Simulation summary

With DFT (r2SCAN), we obtain for Cu8Si25 (R-3m) (non-spin-polarized) a theoretical band gap of 0.0 eV.

Calculations on Al4AsSbBi2 (P2/m) with HSEsol yield a theoretical band gap of 0.0 eV.

With hybrid DFT (HSE06), we obtain for Cs4K3NaBr8 (R-3m) a theoretical band gap of 5.4 eV.

With an optimally tuned hybrid with spin-orbit coupling, we obtain for LuYMgSnO6 (Pc) a theoretical band gap of 6.7 eV.

Calculations on Sr2Mg2Ag4Al3In (Cm) with r²SCAN+D4 yield a theoretical band gap of 0.0 eV.

With DFT (r2SCAN), we obtain for PbTi2O6 (C2/m) a theoretical band gap of 1.4 eV.

Calculations on Cs2TlMoF6 (Fm-3m) with r²SCAN+U yield a theoretical band gap of 4.0 eV.

With hybrid DFT (HSE06), we obtain for Ca5(BO3)3F (Cm) a theoretical band gap of 6.0 eV.

Calculations on Sr3Ga3Ge2TaO14 (P321) (biaxially strained by +3% in the (0001) plane) with r²SCAN+D3(BJ) yield a theoretical band gap of 4.1 eV.

With hybrid DFT (HSE06), we obtain for Ag2CdGeS4 (Pmn21) a theoretical band gap of 1.8 eV. Experiment gives Ag2CdGeS4 (Pna21) a band gap of 2.32 eV (UV/vis/NIR diffuse reflectance).

With hybrid DFT (HSE06), we obtain for Ag2POF5 (Imm2) a theoretical band gap of 3.8 eV.

Calculations on PtNi5Si6 (Pmm2) with HSE12s+SOC yield a theoretical band gap of 0.0 eV.

With vdW-DF-C09, we obtain for SrZn2P2 (P-3m1) (pressurized to 6 GPa) a theoretical band gap of 0.8 eV. In the lab, SrZn2P2 (P-3m1) shows an optical gap of 1.7 eV (an indirect gap, at an unstated temperature, from a diffuse-reflectance Tauc plot, on a powder).

With hybrid DFT (HSE06), we obtain for RaEuZr2O6 (P4/mmm) a theoretical band gap of 2.3 eV.

With hybrid DFT (HSE06), we obtain for the (010) facet of Ag2TlAsS4 (I222) (13.6 Å slab) a theoretical band gap of 2.2 eV.

Calculations on Ba2BiCoO6 (I4/mmm) with DFT (r2SCAN) yield a theoretical band gap of 0.0 eV.